compound  symmetry  case  method  remark  result
Sc₂AgAl  No. 225  -  r²SCAN  -  formation energy -0.38 eV atom⁻¹
Mg₅Ir  No. 12  -  r²SCAN  -  energy width ΔE of the hyperbolic window 0.00 eV; mean imaginary dielectric constant ε₂ due to interband transitions at wavelengths of 800 to 2500 nm 43
CrPt5  P-62m  -  TM  not the ground state  D(E) averaged from about 0.2 eV below to about 0.2 eV above EF 1.335 states/eV per atom; spin polarization P close to the Fermi level 50.44 %; largest atomic spin magnetic moment 2.708 μB
AsS  No. 15  at 1.5 GPa  HSE06+D3  -  largest S–ligand distance in the first coordination shell 2.228 Å; relative volume change -12.62 %
RuP₂O₇  No. 2  (010) slab, outermost layer PO, subsurface O and O, from the bulk band edges  r²SCAN  -  surface electron affinity (EA) 6.61 eV
AuMgCu2  P4/mmm  -  GGA-PBEsol  -  bulk modulus B0 123 GPa
Zr₃RuS₆  No. 148  -  r²SCAN  -  shortest Ru–S bond length 2.43 Å; shortest Zr–S bond length 2.56 Å
GaCrSbO₆  No. 102  at T = 300 K  r2SCAN+U  -  κph 16 W m⁻¹ K⁻¹; lattice thermal conductivity without isotope scattering 16 W m⁻¹ K⁻¹; phonon thermal conductivity κph in grains of size 100 nm 9.6 W m⁻¹ K⁻¹; phonon thermal diffusivity 5.4 mm²/s; heat capacity at constant volume (Cv) 2.90 MJ/(m³ K); heat-capacity-weighted anharmonic linewidth-to-frequency ratio in percent 1.3
Pd₄InSn₁₂  No. 204  -  r²SCAN  -  Vzz at the Pd nucleus 1.29 ×10²¹ V/m²; asymmetry parameter of the electric field gradient at Pd 0.00; Pd NQCC (absolute value) 20.6 MHz; frequency of the uppermost Pd NQR line 6.18 MHz; Vzz at the In nucleus 0.00 ×10²¹ V/m²; Vzz at the Sn nucleus -10.4 ×10²¹ V/m²
Sr3AlO4F  I4/mcm  -  an estimate of Ce³⁺'s light (PBEsol ΔSCF and a learned potential's force constants)  -  estimated ΔE_Stokes(Ce³⁺) 0.17 eV; estimated spectral width of each of the two luminescence bands of trivalent cerium at 300 K 167 meV
GaRhO₃  No. 148  (0001) slab, outermost layer Ga, subsurface 3 O, from the bulk band edges  HSE  -  surface ionization energy 6.80 eV
YScO₃ (001) (Pnma)/ZnAs (010) (Pbca) interface  -  -  r2SCAN+rVV10  -  interface separation energy 0.93 J/m2; closest atomic contact across the interface 2.01 Å; dipole potential step across the interface -1.24 eV
Pr(SO₄)(OH)  No. 14  -  r²SCAN  4f levels left out  E above hull 0.0 meV/atom; ρ_calc 4.49 g/cm^3
Y₂SnC  No. 194  uniaxial strain ε = -1.2% along [11-20]  GGA-PBEsol  -  average volume per atom 21.7 Å3/atom
ErCd₃  No. 63  (010) slab, outermost layer 2 Cd, subsurface Er  r²SCAN  -  Δz of surface Cd (positive away from the slab center) -0.09 Å
Ta₂Co₁₂AlGa  No. 139  -  SevenNet-0 (machine-learned potential)  -  bulk modulus B0 204 GPa
CsAt₂  No. 139  -  r2SCAN+rVV10 shifted to the HSE06 gap  -  RI (long-wavelength limit) 2.52; ion-clamped dielectric constant 6.36; long-wavelength birefringence 1.657; optical anisotropy Δn (589 nm) 4.744; threshold energy for direct absorption of 1 per micrometer 1.86 eV; calculated absorption edge offset above Eg 0.08 eV
P-3m1 ZrTe2(0001) on Fm-3m Cu(111)  -  -  r2SCAN+rVV10  -  interface separation energy 1.14 J/m2; closest atomic contact across the interface 2.53 Å; work function difference (ZrTe₂ minus Cu) -0.00830 eV
BaP₈  No. 2  at T = 300 K  r²SCAN  -  κph 3.4 W m⁻¹ K⁻¹; lattice thermal conductivity without isotope scattering 3.4 W m⁻¹ K⁻¹; phonon thermal conductivity κph in grains of size 100 nm 2.0 W m⁻¹ K⁻¹; phonon thermal diffusivity 2.2 mm²/s; heat capacity at constant volume (Cv) 1.57 MJ/(m³ K); heat-capacity-weighted anharmonic linewidth-to-frequency ratio in percent 0.93
β-BeO  -  at T = 600 K  r²SCAN  -  a-axis lattice thermal conductivity 58 W m⁻¹ K⁻¹; lattice thermal conductivity κl in the b direction 58 W m⁻¹ K⁻¹; phonon thermal conductivity parallel to c 100 W m⁻¹ K⁻¹
amorphous 49.1Al₂O₃·22.7Na₂O·10P₂O₅·18.2SiO₂  -  -  r2SCAN+rVV10  a learned potential made the glass  Cahill-Pohl minimum thermal conductivity at 300 K 1.1 W m⁻¹ K⁻¹; glass-limit thermal conductivity from Cahill's formula for T ≫ ΘD 1.3 W m⁻¹ K⁻¹; longitudinal sound velocity vl 6.02 km s⁻¹; transverse acoustic velocity 3.44 km s⁻¹
Ti₃Ir₂CuGaAl₂  No. 38  -  SevenNet-l3i5 (machine-learned potential)  -  bulk modulus B0 158 GPa
Zn6Fe10S21  P1  -  HSE  -  calculated band gap Eg 1.94 eV
hexagonal La₂O₃  -  La vacancy adjacent to Ge incorporated on the La sublattice  HSE  the host may rearrange around Ge_La–v_La(-4); Ge_La–v_La(-4) may not be converged; Ge_La–v_La can rearrange into a lower defect  metastable (4-/3-) defect level above the top of the valence band 2.97 eV; metastable (4-/3-) defect level below the bottom of the conduction band 2.33 eV